Calculated properties

At the r2SCAN meta-GGA level, tetragonal Sr2Mg3S5 in I4/mmm shows a V/N of 23.8 Å³/atom.

According to r2SCAN+U shifted to the HSE06 gap, triclinic Na4MgNi4O10 in P1 has a n (λ = 589 nm, E at 30° to b) of 2.26, a refractive index at 589 nm for light polarized at 9° to a of 2.83 and a 589 nm refractive index for polarization 47° off the c-axis of 3.03.

According to r2SCAN meta-GGA, tetragonal BaCa2Ti2O7 in I4/mmm has a shortest Ti–O distance of 1.89 Å, a shortest Ca–O distance of 2.24 Å and a shortest Ba–O distance of 2.77 Å.

According to r2SCAN+rVV10 with HSE06 band edges, a nitrogen dopant on a selenium site (N_{Se}) in hexagonal ordered W0.5Mo0.5SeS in P-6m2 (in the growth regime where the defect forms most readily) has a formation energy at the VBM for charge state 0 of 1.42 eV and a formation energy at the VBM for charge state -1 of 1.85 eV.

According to MACE-MPA-0 (machine-learned potential), Mo4GaGeC2 in P-6m2 has a heat of formation of -0.14 eV per atom.

According to PET-MAD-S 1.6 (machine-learned potential), monoclinic ordered Ta0.5Nb0.5As0.5P0.5 in Cm (1/1 superlattice) has a K0 of 163 GPa.

According to r2SCAN meta-GGA, tetragonal Ba2InO3Br in P4/nmm has a mh* (ab plane) of 0.63 mₑ.

At the DFT (PBEsol) level, tetragonal LuRh2Ni in P4/mmm (cell parameters taken from LuPt2Ni) shows a net spin moment of 0.00 μ_B/atom.

At the r2SCAN meta-GGA level, cubic K2TiTaO6 in Fm-3m shows a calculated VBM–CBM gap of 0.00 eV.

At the r2SCAN with HSE06 band edges level, Ga vacancy in Ba4Ga2O7 in P21/c (site 4e at 0.07 0.07 0.2) shows a zero-phonon transition energy for hole capture by the q = -2 defect of 2.59 eV and a classical barrier for nonradiative hole capture in charge state -2 of 0.02 eV.

According to r2SCAN meta-GGA, tetragonal TiV2W5 in I4/mmm has a real part ε1 of the complex permittivity for 633 nm light of -1.2 and an imaginary permittivity ε″ at 633 nm of 25.

According to r2SCAN meta-GGA, monoclinic Cu6Au2Ge in P2/m has a resistivity–mean free path product along the worst axis of 15.3 ×10⁻¹⁶ Ω m².

According to r2SCAN meta-GGA, orthorhombic WRh3 in Pmmn has a real part ε1 of the complex permittivity for 633 nm light of 14 and an imaginary permittivity ε″ at 633 nm of 41.

According to r2SCAN meta-GGA, tetragonal CaCu9Sn2 in P4/mbm has an electronic density of states N(EF) with SO coupling of 0.32 per eV per atom.

According to r2SCAN+rVV10, Rb2SnSeS2 in C2/m has a principal component of the electric field gradient at the tin site of -13.8 ×10²¹ V/m², a quadrupole asymmetry parameter for tin of 0.84, a principal component of the electric field gradient at the selenium site of 39.1 ×10²¹ V/m² and a quadrupole asymmetry parameter for selenium of 0.03.

At the r2SCAN meta-GGA level, a neutral La vacancy in La2Hf2O7 in P21 (site 2a at 0.23 0.45 0.41, La-rich) shows a formation energy before relaxation of 15.28 eV and a variation of the total magnetic moment of 1 μ_B.

At the HSE06 hybrid DFT level, B on Ge's site next to S on Ge's site in diamond-cubic Ge in Fd-3m shows an E_bind for (B_{Ge}-S_{Ge})[+] from B_{Ge}[−] + S_{Ge}[2+] (positive means attraction) of 0.32 eV and an E_bind for (B_{Ge}-S_{Ge})[0] from B_{Ge}[−] + S_{Ge}[+] (positive means attraction) of 0.20 eV.

According to DFT-LDA, the (001) surface of Ba3Si2As4 in C2/c (12.9 Å film) (remark: doubtful: it includes the strain energy of another functional's geometry) has a surface energy γ of 0.50 J/m2.

According to HSE06 hybrid DFT, KCo(HCO2)3 in P6322 has a max abs(m) in Co atomic spheres of 2.66 μ_B.

At the r2SCAN shifted to the HSE06 gap level, CsSc3(SeO3)2F6 in P-3m1 shows a photon energy hν at the 1 per micron onset of direct absorption of 6.12 eV, a calculated absorption threshold measured from the band-gap energy of 0.07 eV, a photon energy hν at the 10 per micron onset of direct absorption of 6.31 eV, a direct absorption coefficient at 589 nm of 0.00 per μm and a photovoltaic efficiency limit of a 0.5 μm film from direct optical transitions of 0.0 %.

At the r2SCAN meta-GGA level, BaCu2Sb2 in I4/mmm shows a V/N of 23.8 Å³/atom.

At the r2SCAN meta-GGA level, Ga on Si's site next to Sb on Si's site in diamond cubic Si in Fd-3m shows an E_bind for (Ga_{Si}-Sb_{Si})[0] from Ga_{Si}[−] + Sb_{Si}[+] (positive means attraction) of 0.62 eV.

At the r2SCAN meta-GGA level, HfZr2PtAu2Al3 in Amm2 shows a heat of formation of -0.88 eV per atom.

At the DFT-LDA level, tetragonal CaOsCoC2 in I-4m2 shows a density of states N(E) averaged over approximately EF ± 0.2 eV of 0.425 states/eV per atom.

At the r2SCAN+rVV10 level, monoclinic Na3TbEr2Te6 in C2/m shows a V/N of 30.7 Å³/atom.

According to r2SCAN meta-GGA, monoclinic SrGaIrO5 in C2/c has a shortest Ga–O distance of 1.82 Å, a shortest Ir–O distance of 1.93 Å and a shortest Sr–O distance of 2.45 Å.

According to r2SCAN meta-GGA, triclinic SrSi7P10 in P1 has an optical dielectric constant of 10.2, an ionic dielectric constant ε_ion of 6.47, a refr. index of 3.19, a n_max − n_min of 0.104, a sub-bandgap reflectance of 0.273 and an electronic part of the polarisability (αel) of 65.9 Å³ per formula unit.

At the DFT (PBEsol) level, tetragonal NiCu2 in I4/mmm shows a min. optical phonon freq. at Γ (imag. as negative) of 166.4 cm-1.

At the PET-OMat-S (machine-learned potential) level, tetragonal Ti5Pd3 in P4/mmm shows a min. optical phonon freq. at Γ (imag. as negative) of 63.84 cm-1.

According to HSE06 + spin-orbit coupling, n-type carriers in monoclinic KNa3WO5 in C2/m (remark: The electrons are so heavy that they may hop rather than move in bands, which the calculation assumes) has a Seebeck coefficient at 900 K and a carrier concentration of 1e+18 cm⁻³ of -829 μV K⁻¹, a Seebeck coefficient at 900 K and a carrier concentration of 1e+19 cm⁻³ of -630 μV K⁻¹, a Seebeck coefficient at 900 K and a carrier concentration of 1e+20 cm⁻³ of -432 μV K⁻¹ and a Seebeck coefficient at 900 K and a carrier concentration of 1e+21 cm⁻³ of -232 μV K⁻¹.

At the SevenNet-0 (machine-learned potential) level, rock-salt PbTe in Fm-3m (+3.6% [111] uniaxial strain) (remark: without LO-TO splitting) shows a highest phonon wavenumber at q = 0 (without LO–TO splitting) of 47 cm-1. Experimentally, unstrained PbTe (Fm-3m) has a highest zone-centre phonon of 31.69 cm⁻¹ (300 K, zone-centre TO phonon).

According to HSE06 hybrid DFT, n-type carriers in tetragonal NdIrSi3 in I4mm has a Seebeck coefficient at 300 K and a carrier concentration of 1e+18 cm⁻³ of 4 μV K⁻¹, a Seebeck coefficient at 300 K and a carrier concentration of 1e+19 cm⁻³ of 4 μV K⁻¹, a Seebeck coefficient at 300 K and a carrier concentration of 1e+20 cm⁻³ of 4 μV K⁻¹ and a Seebeck coefficient at 300 K and a carrier concentration of 1e+21 cm⁻³ of 4 μV K⁻¹.